Calculated properties

triclinic C17H11NO in P-1, triclinic; r²SCAN+rVV10; ratio of bulk to shear moduli (K/G) 2.84; longitudinal sound velocity vL 3.69 km/s; vt 1.81 km/s; average sound velocity 2.03 km/s; ΘD 284 K; minimum phonon thermal conductivity 0.90 W/(m·K)
YRhIrGa2 in I-4m2; r2SCAN (remark: metallic, and in good metals electrons carry most of the heat); ratio of bulk to shear moduli (K/G) 2.63; longitudinal sound velocity vL 4.62 km/s; vt 2.32 km/s; average sound velocity 2.60 km/s; ΘD 298 K; minimum phonon thermal conductivity 0.76 W/(m·K)
monoclinic RhCo3As4 in Pm, monoclinic; r2SCAN (remark: metallic, and in good metals electrons carry most of the heat); ratio of bulk to shear moduli (K/G) 1.99; longitudinal sound velocity vL 5.57 km/s; vt 3.05 km/s; average sound velocity 3.40 km/s; ΘD 422 K; minimum phonon thermal conductivity 1.1 W/(m·K)
tachyhydrite (CaMg2Cl6·12H2O); r²SCAN+rVV10; ratio of bulk to shear moduli (K/G) 4.50; longitudinal sound velocity vL 3.46 km/s; vt 1.43 km/s; average sound velocity 1.62 km/s; ΘD 217 K; minimum phonon thermal conductivity 0.71 W/(m·K)
orthorhombic Fe2CsS3 in Cmcm, orthorhombic; r²SCAN+rVV10; ratio of bulk to shear moduli (K/G) 1.58; longitudinal sound velocity vL 3.22 km/s; vt 1.89 km/s; average sound velocity 2.09 km/s; ΘD 213 K; minimum phonon thermal conductivity 0.46 W/(m·K)
orthorhombic GaLaSr2O5 in Fmmm, orthorhombic; r2SCAN; ratio of bulk to shear moduli (K/G) 1.79; longitudinal sound velocity vL 5.66 km/s; vt 3.21 km/s; average sound velocity 3.56 km/s; ΘD 434 K; minimum phonon thermal conductivity 1.1 W/(m·K)
Ni2ZnP in Pnma; r2SCAN (remark: metallic, and in good metals electrons carry most of the heat); ratio of bulk to shear moduli (K/G) 2.60; longitudinal sound velocity vL 5.77 km/s; vt 2.91 km/s; average sound velocity 3.26 km/s; ΘD 425 K; minimum phonon thermal conductivity 1.2 W/(m·K)
tetragonal ZnAg4Ba5 in P4/mmm, tetragonal; r2SCAN (remark: metallic, and in good metals electrons carry most of the heat); ratio of bulk to shear moduli (K/G) 2.03; longitudinal sound velocity vL 2.68 km/s; vt 1.46 km/s; average sound velocity 1.63 km/s; ΘD 150 K; minimum phonon thermal conductivity 0.30 W/(m·K)
tetragonal Ca4Sr2Sb3F2 in I4/mmm, tetragonal; r²SCAN+rVV10 (remark: metallic, and in good metals electrons carry most of the heat); ratio of bulk to shear moduli (K/G) 1.60; longitudinal sound velocity vL 4.55 km/s; vt 2.66 km/s; average sound velocity 2.95 km/s; ΘD 293 K; minimum phonon thermal conductivity 0.61 W/(m·K)
rhombohedral Fe9Mo2Hf in R-3m, rhombohedral; r2SCAN (remark: metallic, and in good metals electrons carry most of the heat); ratio of bulk to shear moduli (K/G) 1.87; longitudinal sound velocity vL 5.86 km/s; vt 3.28 km/s; average sound velocity 3.65 km/s; ΘD 459 K; minimum phonon thermal conductivity 1.2 W/(m·K)
orthorhombic ZrZnSr2Se5 in Cmc21, orthorhombic; r²SCAN+rVV10; ratio of bulk to shear moduli (K/G) 1.75; longitudinal sound velocity vL 4.02 km/s; vt 2.29 km/s; average sound velocity 2.54 km/s; ΘD 257 K; minimum phonon thermal conductivity 0.55 W/(m·K)
monoclinic RuErSr2O6 in P21/c, monoclinic; r2SCAN; ratio of bulk to shear moduli (K/G) 2.03; longitudinal sound velocity vL 6.22 km/s; vt 3.39 km/s; average sound velocity 3.78 km/s; ΘD 473 K; minimum phonon thermal conductivity 1.3 W/(m·K)
tetragonal AgPd6Mn in P4/mmm, tetragonal; r2SCAN (remark: metallic, and in good metals electrons carry most of the heat); ratio of bulk to shear moduli (K/G) 3.25; longitudinal sound velocity vL 4.54 km/s; vt 2.12 km/s; average sound velocity 2.39 km/s; ΘD 287 K; minimum phonon thermal conductivity 0.80 W/(m·K)
hexagonal Mn12V2P7 in P-6, hexagonal; r2SCAN (remark: metallic, and in good metals electrons carry most of the heat); ratio of bulk to shear moduli (K/G) 1.49; longitudinal sound velocity vL 6.36 km/s; vt 3.78 km/s; average sound velocity 4.19 km/s; ΘD 537 K; minimum phonon thermal conductivity 1.4 W/(m·K)
cubic NaPF6 (sodium hexafluorophosphate) in Fm-3m, cubic; r2SCAN; ratio of bulk to shear moduli (K/G) 2.41; longitudinal sound velocity vL 4.19 km/s; vt 2.16 km/s; average sound velocity 2.42 km/s; ΘD 295 K; minimum phonon thermal conductivity 0.79 W/(m·K)
AlB2-type uranium diboride; r2SCAN (remark: metallic, and in good metals electrons carry most of the heat); ratio of bulk to shear moduli (K/G) 0.96; longitudinal sound velocity vL 6.16 km/s; vt 4.07 km/s; average sound velocity 4.45 km/s; ΘD 594 K; minimum phonon thermal conductivity 1.6 W/(m·K); vs experimental value: Debye temperature 490.4 K (polycrystal, from elastic constants, resonant ultrasound)
triclinic C24H26Cd2N4O10 in P-1, triclinic; r²SCAN+rVV10; ratio of bulk to shear moduli (K/G) 2.50; longitudinal sound velocity vL 4.00 km/s; vt 2.04 km/s; average sound velocity 2.29 km/s; ΘD 323 K; minimum phonon thermal conductivity 1.0 W/(m·K)
orthorhombic Ag3PO4 (trisilver phosphate) in Pmn21, orthorhombic; r2SCAN; ratio of bulk to shear moduli (K/G) 7.72; longitudinal sound velocity vL 3.53 km/s; vt 1.17 km/s; average sound velocity 1.33 km/s; ΘD 166 K; minimum phonon thermal conductivity 0.57 W/(m·K)
tetragonal RuLa5Te4 in I4/m, tetragonal; r²SCAN+rVV10 (remark: metallic, and in good metals electrons carry most of the heat); ratio of bulk to shear moduli (K/G) 1.87; longitudinal sound velocity vL 3.71 km/s; vt 2.07 km/s; average sound velocity 2.31 km/s; ΘD 214 K; minimum phonon thermal conductivity 0.43 W/(m·K)
CaPdAuGa2 in P4/nmm; r2SCAN (remark: metallic, and in good metals electrons carry most of the heat); ratio of bulk to shear moduli (K/G) 3.30; longitudinal sound velocity vL 3.87 km/s; vt 1.80 km/s; average sound velocity 2.02 km/s; ΘD 225 K; minimum phonon thermal conductivity 0.58 W/(m·K)
stillwellite-(Ce) (CeSiBO5); r²SCAN+U; ratio of bulk to shear moduli (K/G) 2.12; longitudinal sound velocity vL 7.32 km/s; vt 3.94 km/s; average sound velocity 4.40 km/s; ΘD 583 K; minimum phonon thermal conductivity 1.7 W/(m·K)
rhombohedral Zn16AuY2 in R3m, rhombohedral; r2SCAN (remark: metallic, and in good metals electrons carry most of the heat); ratio of bulk to shear moduli (K/G) 1.76; longitudinal sound velocity vL 4.66 km/s; vt 2.65 km/s; average sound velocity 2.95 km/s; ΘD 351 K; minimum phonon thermal conductivity 0.89 W/(m·K)
Y2Rh3PdGa4 in P-4m2; r2SCAN (remark: metallic, and in good metals electrons carry most of the heat); ratio of bulk to shear moduli (K/G) 4.76; longitudinal sound velocity vL 4.60 km/s; vt 1.87 km/s; average sound velocity 2.11 km/s; ΘD 241 K; minimum phonon thermal conductivity 0.68 W/(m·K)
monoclinic TiSc5P6 in C2/m, monoclinic; r2SCAN (remark: metallic, and in good metals electrons carry most of the heat); ratio of bulk to shear moduli (K/G) 1.46; longitudinal sound velocity vL 7.71 km/s; vt 4.61 km/s; average sound velocity 5.11 km/s; ΘD 579 K; minimum phonon thermal conductivity 1.4 W/(m·K)
orthorhombic RhLaN3 in Cmmm, orthorhombic; r2SCAN (remark: metallic, and in good metals electrons carry most of the heat); ratio of bulk to shear moduli (K/G) 2.20; longitudinal sound velocity vL 5.24 km/s; vt 2.79 km/s; average sound velocity 3.12 km/s; ΘD 385 K; minimum phonon thermal conductivity 1.0 W/(m·K)
hexagonal CoLa2Ge3 in P6/mmm, hexagonal; r2SCAN (remark: metallic, and in good metals electrons carry most of the heat); ratio of bulk to shear moduli (K/G) 1.38; longitudinal sound velocity vL 4.86 km/s; vt 2.95 km/s; average sound velocity 3.26 km/s; ΘD 344 K; minimum phonon thermal conductivity 0.75 W/(m·K)
cubic PtNiTiMg in F-43m, cubic; r2SCAN (remark: metallic, and in good metals electrons carry most of the heat); ratio of bulk to shear moduli (K/G) 3.01; longitudinal sound velocity vL 4.91 km/s; vt 2.36 km/s; average sound velocity 2.65 km/s; ΘD 323 K; minimum phonon thermal conductivity 0.90 W/(m·K)
orthorhombic In2Au2Sc3 in Cmmm, orthorhombic; r2SCAN (remark: metallic, and in good metals electrons carry most of the heat); ratio of bulk to shear moduli (K/G) 2.30; longitudinal sound velocity vL 3.95 km/s; vt 2.07 km/s; average sound velocity 2.32 km/s; ΘD 250 K; minimum phonon thermal conductivity 0.59 W/(m·K)
tetragonal GaPt3Sr2Si4 in P-4m2, tetragonal; r2SCAN (remark: metallic, and in good metals electrons carry most of the heat); ratio of bulk to shear moduli (K/G) 2.65; longitudinal sound velocity vL 4.55 km/s; vt 2.28 km/s; average sound velocity 2.56 km/s; ΘD 288 K; minimum phonon thermal conductivity 0.72 W/(m·K)
trigonal Ga2ZnPt2Sr in P-3m1, trigonal; r2SCAN (remark: metallic, and in good metals electrons carry most of the heat); ratio of bulk to shear moduli (K/G) 3.21; longitudinal sound velocity vL 3.64 km/s; vt 1.71 km/s; average sound velocity 1.93 km/s; ΘD 213 K; minimum phonon thermal conductivity 0.54 W/(m·K)
tetragonal GaAgLa2 in P4/mmm, tetragonal; r2SCAN (remark: metallic, and in good metals electrons carry most of the heat); ratio of bulk to shear moduli (K/G) 2.38; longitudinal sound velocity vL 3.50 km/s; vt 1.81 km/s; average sound velocity 2.03 km/s; ΘD 201 K; minimum phonon thermal conductivity 0.44 W/(m·K)
DyRu2Ge2 in I4/mmm; r2SCAN (remark: metallic, and in good metals electrons carry most of the heat); ratio of bulk to shear moduli (K/G) 2.26; longitudinal sound velocity vL 4.96 km/s; vt 2.62 km/s; average sound velocity 2.93 km/s; ΘD 335 K; minimum phonon thermal conductivity 0.84 W/(m·K)